Calculated properties

| formula | symmetry | case | functional | remark | result | experiment |
|---|---|---|---|---|---|---|
| brannerite-type MnV2O6 | C2/m | - | r²SCAN+U | - | hole effective density of states (Nv) at 300 K 4.3e+19 cm^-3; valence-band separation Ev1 − Ev2 within the VBM spin channel 0.87 eV; depth of the opposite-spin valence-band top below the VBM 1.71 eV | - |
| monoclinic Ti₂PbO₆ | C2/m | - | an independent-particle absorption spectrum (r²SCAN, shifted to HSE06's gap) | - | calculated energy of the absorption threshold above the fundamental gap 0.48 eV; refractive-index anisotropy at 589 nm 0.152; 589 nm refractive index 2.51 | - |
| Pb2HgS2I2 | C2/m | - | r²SCAN+rVV10 | - | volume per atom 31.9 A^3/atom | - |
| cubic Rh₂Mg₁₁ | I4̄3m | - | r2SCAN meta-GGA | - | Bader partial charge averaged over Mg sites 1.21 e; Bader partial charge averaged over Rh sites -6.49 e | - |
| Sr2Pd3CuGe4 | P-4m2 | - | r2SCAN meta-GGA | - | number of 4d electrons per palladium atom in filled states 9.3; Pd 4d-band center vs. EF (occupied states) -3.47 eV; number of 3d electrons per copper atom in filled states 9.7; Cu 3d-band center vs. EF (occupied states) -3.14 eV; number of 4s electrons per germanium atom in filled states 1.5; Ge 4s-band center vs. EF (occupied states) -8.75 eV | - |
| cubic BaZrO3 | Pm-3m | +2% uniaxial strain along [001] | B3PW91 | - | calculated bandgap energy 4.80 eV | unstrained BaZrO3 (cubic perovskite, Pm-3m): band gap = 5.3 eV |
| monoclinic SrBaCs₂F₆ | P2₁/c | - | r²SCAN + SOC | - | valence-band spin splitting Δv 0.00 meV; valence-band spin-splitting coefficient α 0.00 eV Å; magnitude of the conduction-band spin splitting 0.00 meV; spin-splitting coefficient αCB 0.00 eV Å | - |
| La3Al2Ge2 | Immm | - | r2SCAN meta-GGA | - | N_5d(EF) of La in states/(eV·La atom) 0.61; N_4f(EF) of La in states/(eV·La atom) 0.048; N_3p(EF) of Al in states/(eV·Al atom) 0.22; N_4s(EF) of Ge in states/(eV·Ge atom) 0.008; N_4p(EF) of Ge in states/(eV·Ge atom) 0.080 | - |
| Ru4Fe2NiAl7 | C2/m | - | DFT (PBEsol) | - | lowest q = 0 optical phonon frequency ν_opt (minus sign if imaginary) 123.3 cm⁻¹ | - |
| WO2 | P63/mmc | - | AFQMC on cohesion (with the RPA's size correction) | - | atomisation energy per atom calculated with AFQMC 6.72 eV/atom; correlation share of E_coh 58 % | WO2 (P21/c): cohesive energy = 6.71 eV per atom (heats of formation) |
| P42/mnm MoO2(100) on F-43m AgI(110) | - | - | r²SCAN+rVV10 | - | shortest film–substrate distance 3.15 Å; interface dipole 0.473 eV | - |
| tetragonal Co₈Pd | I4/mmm | - | PET-OMat-S (machine-learned potential) | - | c44 127.4 GPa; isotropic Poisson ratio (VRH) 0.282; longitudinal sound speed in the polycrystalline material 5.580 km s⁻¹; polycrystalline transverse sound velocity 3.075 km s⁻¹; elastic-constant Debye temperature TD 453.1 K | - |
| PdSiTe | F-43m | - | AM05 | - | lowest q = 0 optical phonon frequency ν_opt (minus sign if imaginary) 146.2 cm⁻¹ | - |
| tetragonal CaBaTe₄ | P4/nbm | iodine replacing tellurium (I(Te)) | r²SCAN+rVV10 with HSE06 band edges | - | E_ZPL (electron capture, initial charge 0) 0.53 eV; reorganisation energy λ for electron capture by a centre of charge 0 0.25 eV; average vibrational quantum for electron capture by a centre of charge 0 15 meV; lower bound on the electron–phonon coupling strength (Huang–Rhys S) for electron capture at defect charge 0 17.0; classical barrier height Eb for radiationless electron capture at defect charge 0 0.08 eV; emission peak energy for radiative electron capture in charge state 0 0.28 eV | - |
| orthorhombic RhLiGeO₄ | Imma | - | r2SCAN meta-GGA | - | E_hull 0.0 meV per atom; atomisation energy per atom 4.86 eV/atom; mass density 5.63 g/cm3 | RhLiGeO4 (spinel): density = 5.55 g/cm³ (X-ray density) |
| triclinic FeCr₂Ti₃P₆O₂₄ | P1 | - | HSE06 hybrid DFT | - | largest unsigned sphere-projected magnetic moment among iron sites 3.46 μ_B; largest unsigned sphere-projected magnetic moment among chromium sites 3.27 μ_B | - |
| monoclinic CoFe₃Sb₄ | P2/m | - | r2SCAN meta-GGA | - | enthalpy of formation 0.06 eV/atom | - |
| SrCu2(TeO3)2Cl2 | P21 | - | r2SCAN meta-GGA | - | me* 4.70 m_e | - |
| orthorhombic Pa₂MnS₆ | Pnnm | - | r²SCAN+rVV10 | - | Vzz at the Mn nucleus -1.52 ×10²¹ V/m²; asymmetry parameter of the electric field gradient at Mn 0.16; size of the Mn NMR quadrupolar coupling CQ 12.1 MHz; highest NQR transition frequency for Mn 3.61 MHz | - |
| tetragonal GaAuSc₂ | P4/mmm | - | r2SCAN meta-GGA | - | density of states at the Fermi energy including spin-orbit interaction 0.66 per eV per atom | - |
| cubic ZnCu₂Ti | Fm3̄m | - | PET-OMAD-S (machine-learned potential) | - | enthalpy of formation -0.19 eV/atom | - |
| trigonal BaSiTeO₆(112̄4) slab | P312 | - | r²SCAN+rVV10 | - | surface energy 1.07 J/m2 | - |
| Au3NbTe4 | P-43m | interstitial Nb | r²SCAN+rVV10 with HSE06 band edges | - | unpaired-electron count n_unp at a net charge of +2 1; unpaired-electron count n_unp at a net charge of +1 2; unpaired-electron count n_unp at a net charge of 0 1; unpaired-electron count n_unp at a net charge of -1 0.00 | - |
| K3RbCl4 | Cmmm | - | DFT (PBEsol) | - | volume per atom 31.6 A^3/atom | - |
| orthorhombic Pb₂OClF | Cmme | - | r2SCAN meta-GGA | - | specific heat at constant volume at 298 K 0.239 J/g·K | - |
| YHf2Ru3 | P4/mmm | - | r2SCAN meta-GGA | - | elastic stiffness constant C11 342 GPa; elastic stiffness constant C12 96.4 GPa; elastic stiffness constant C13 92.3 GPa; elastic stiffness constant C33 322 GPa; elastic stiffness constant C44 67.9 GPa; elastic stiffness constant C66 69.8 GPa | - |
| tetragonal GaAu₃La₂Ge₄ | P4̄m2 | - | r2SCAN meta-GGA | - | volume per atom 21.1 A^3/atom | - |
| hexagonal Hf₂CBi(112̄0) slab | P6₃/mmc | 3.4 Å thick layer | AM05 | doubtful: it includes the strain energy of another functional's geometry | surface energy 1.51 J/m2 | - |
| C15 Laves phase Ru₂Gd | - | - | r2SCAN meta-GGA | - | ε1 at 633 nm -16; imaginary dielectric function ε2(633 nm) 39 | - |
| stannite SnCdCu₂Se₄ | - | - | r2SCAN meta-GGA | - | volume per atom 24.6 A^3/atom | volume = 24.26 Å³/atom (diffraction) |
| Cs2WO4 | Pnma | - | HSE06 hybrid DFT | - | calculated bandgap energy 6.40 eV | - |
| InAl4P3As2 | Imm2 | - | r2SCAN meta-GGA | - | enthalpy of formation -0.62 eV/atom | - |